DFT results

| compound | symmetry | case | lab value | functional | remark | result |
|---|---|---|---|---|---|---|
| monoclinic AgPdZr2F11 | C2/m | - | - | r2SCAN | - | Curie–Weiss temperature -15 K |
| monoclinic Mg2HgTe3 | Cc | vacancy on the Mg sublattice (VMg), 4a site (0.0, 0.25, 0.5), most favorable growth conditions for the defect | - | r2SCAN+rVV10 with HSE06 band edges | further charges may be stable | defect formation energy of the +2 charge state for EF at the valence band edge 1.07 eV; defect formation energy of the 0 charge state for EF at the valence band edge 1.98 eV; defect formation energy of the -1 charge state for EF at the valence band edge 2.40 eV; defect formation energy of the -2 charge state for EF at the valence band edge 3.33 eV |
| β-Ga2O3 | C2/m | C on O's site next to S on O's site | - | HSE06 | C_O–S_O(+4) may not be converged; the host may rearrange around C_O–S_O(+4) | μ_spin(q = +4) 0 μ_B |
| tetragonal MnGa2Se4(001) surface | P-42m | terminated by half a layer of Mn, with 2 Se beneath, from the bulk band edges | - | r2SCAN+rVV10 | - | surface ionisation energy 6.12 eV |
| tetragonal Mg3Ag7Ga2 | I4/mmm | - | - | r2SCAN | - | imaginary part of the interband dielectric function at 3 eV 8.2; imaginary part of the interband dielectric function at 5 eV 2.8 |
| triclinic C4H14CaN2O7 | P-1 | - | - | r2SCAN+rVV10 | - | C45 -0.8 GPa; C46 -0.1 GPa; C56 0.1 GPa |
| orthorhombic Ti4PtAg | Cmmm | - | - | r2SCAN | - | lowest optical phonon frequency at Γ (imaginary shown as negative) 81.10 cm-1 |
| monoclinic BiCdBr | Cm | - | - | r2SCAN+rVV10 | - | in-plane effective electron mass m*e,∥ 0.19 m_0; electron density-of-states effective mass 0.34 m_0; conduction-band effective DOS at 300 K 5e+18 cm^-3; CB1–CB2 separation 1.55 eV; hole mass 0.57 m_0; in-plane mh* 0.45 m_0 |
| orthorhombic CsRb2F3 | Immm | - | - | r2SCAN | - | abs(CQ) for Rb 4.55 MHz; highest ν_NQR(Rb) 2.55 MHz |
| tetragonal Nb5Fe | P4/mmm | - | - | HSE06 | - | theoretical band gap Eg 0.00 eV |
| tetragonal Nb4Ir4Ga2BiSb | I-4 | - | - | r2SCAN | doubtful | electron effective mass m* 0.27 m_0 |
| monoclinic Ba2VS4 | P21/m | - | - | r2SCAN+rVV10 | - | μ_V 0.85 μ_B |
| BaZnIn3 | I-4m2 | - | - | r2SCAN | - | DOS(EF) 0.35 per eV per atom |
| rhombohedral double perovskite Sr2CrOsO6 | - | temperature: 300 K | - | r2SCAN+U | - | 50% thermal conductivity accumulation frequency at 100 nm grain size 103 cm-1; 90% thermal conductivity accumulation frequency at 100 nm grain size 313 cm-1 |
| Al0.0625Ga0.9375As0.5Sb0.5–In0.4375Al0.5625As0.8125Sb0.1875 heterointerface (substrate: AlP0.3125Sb0.6875(001)) | - | - | - | HSE06+SOC | - | ΔEc (In0.4375Al0.5625As0.8125Sb0.1875 relative to Al0.0625Ga0.9375As0.5Sb0.5) 0.104 eV; ΔEv (Al0.0625Ga0.9375As0.5Sb0.5 relative to In0.4375Al0.5625As0.8125Sb0.1875) 0.478 eV; theoretical band gap Eg of Al0.0625Ga0.9375As0.5Sb0.5 0.704 eV; theoretical band gap Eg of In0.4375Al0.5625As0.8125Sb0.1875 1.286 eV |
| half-Heusler ZrRuSb | - | Sb-site Ge (GeSb), 1 in every 8 substituted | - | PBEsol | - | ΔE_sub 0.86 eV |
| monoclinic MnTeSe4 | C2/m | - | - | r2SCAN+rVV10 | - | unscreened plasma frequency 2.07 eV; √⟨v_F²⟩ 4.13 ×10⁵ m/s; interconnect figure of merit ρλ 49.3 ×10⁻¹⁶ Ω m²; minimum plasma energy ħω_p 1.65 eV; maximum plasma energy ħω_p 2.35 eV; best-axis ρλ 40.4 ×10⁻¹⁶ Ω m² |
| Y6Cu5Zn | Cmmm | - | - | r2SCAN | - | Y 4d partial density of states at the Fermi level per eV per Y atom 0.69; Cu 3d partial density of states at the Fermi level per eV per Cu atom 0.085; Zn 3d partial density of states at the Fermi level per eV per Zn atom 0.011 |
| orthorhombic Pd2BiSb | Pbcm | - | - | r2SCAN | - | 400–700 nm absorption cross section per volume of a sphere in water in the small-particle limit 21 μm²/μm³; 700–1350 nm absorption cross section per volume of a sphere in water in the small-particle limit 2.9 μm²/μm³ |
| Cu9Au2Zn | P4/mmm | - | - | r2SCAN | - | formation energy from the elements -0.05 eV/atom |
| LaPdCuIn | R3m | - | - | r2SCAN | - | real part of the dielectric constant at a wavelength of 633 nm -2.8; Im(ε) at 633 nm 9.1 |
| ReO3/GaN (0001) interface | - | - | - | r2SCAN | - | areal energy density of the interface -0.71 J/m2 |
| monoclinic Cu3O2(BO3) | P21/c | - | - | r2SCAN | - | electron density-of-states effective mass 7.9 m_0; conduction-band effective DOS at 300 K 5.6e+20 cm^-3; spacing of the two lowest conduction bands in the spin channel of the CBM 0.19 eV; hole mass 2.8 m_0; hole DOS effective mass 3.5 m_0; effective density of states at the valence band edge at 300 K 1.6e+20 cm^-3 |
| rhombohedral NaBi2USe6 | R3 | - | - | r2SCAN+rVV10 | - | effective density of states at the valence band edge at 300 K 1.2e+19 cm^-3; E(VB) − E(VB−1) in the spin channel of the valence-band maximum 0.12 eV; energy separation between the spin-up and spin-down valence-band maxima 0.00 eV |
| rhombohedral MgAl2TiO6 | R3 | Al-site Be (BeAl), Wyckoff site 3a, x = 0, y = 0, z = 0.21 | - | r2SCAN with HSE06 band edges | - | full width at half maximum of the emission band at 300 K for electron capture at charge 0 0.74 eV |
| tetragonal LiCo2B2 | I4/mmm | - | - | r2SCAN | - | density 5.31 g/cc; E_hull (compound itself excluded from the hull) 115 meV per atom; cohesion energy 4.77 eV/atom; density of states at the Fermi energy 0.43 per eV per atom |
| orthorhombic ordered In0.5Ga0.5P0.75Sb0.25 | Amm2 | - | - | r2SCAN | - | a-axis length 4.102 angstrom; b-axis length 8.285 angstrom; c 11.78 angstrom; density 4.843 g/cc; average nearest-neighbor distance 2.473 angstrom |
| tetragonal ordered CuGa0.5Al0.5S2 | I-4 | - | - | perturbation theory (r2SCAN) | - | AMSET input high-frequency relative permittivity 6.6 |
| cubic MgS (100) grown on cubic AgBr (100) | - | - | - | r2SCAN+rVV10 | - | interface separation energy 0.435 J/m2; shortest nearest-neighbour distance across the interface 2.70 angstrom; interface dipole potential step ΔV -1.03 eV |
| AlTaO4 | I41md | Mg on Al's site, in the growth that favours it most | - | r2SCAN with HSE06 band edges | further charges may be stable | defect formation energy of the -1 charge state for EF at the valence band edge 2.44 eV |
| cubic Cu3VS4 (100) grown on orthorhombic MoO3 (100) | - | - | - | r2SCAN+rVV10 | - | shortest nearest-neighbour distance across the interface 1.91 angstrom |
| monoclinic IrTe2 | C2/m | - | IrTe2 (P-3m1): plasma energy 4.84 eV (single crystal, in the basal plane, 300 K, reflectance) | PBEsol+SOC | - | plasma energy ħω_p 2.1 eV; root-mean-square Fermi velocity 0.47 ×10⁶ m/s; DOS at EF summed over both spin channels 0.17 per eV per atom; dimensionless electron–phonon coupling (EPC) strength λ 0.11; transport EPC parameter 0.11; median phonon energy weighted by α_tr²F(ω)/ω 14 meV |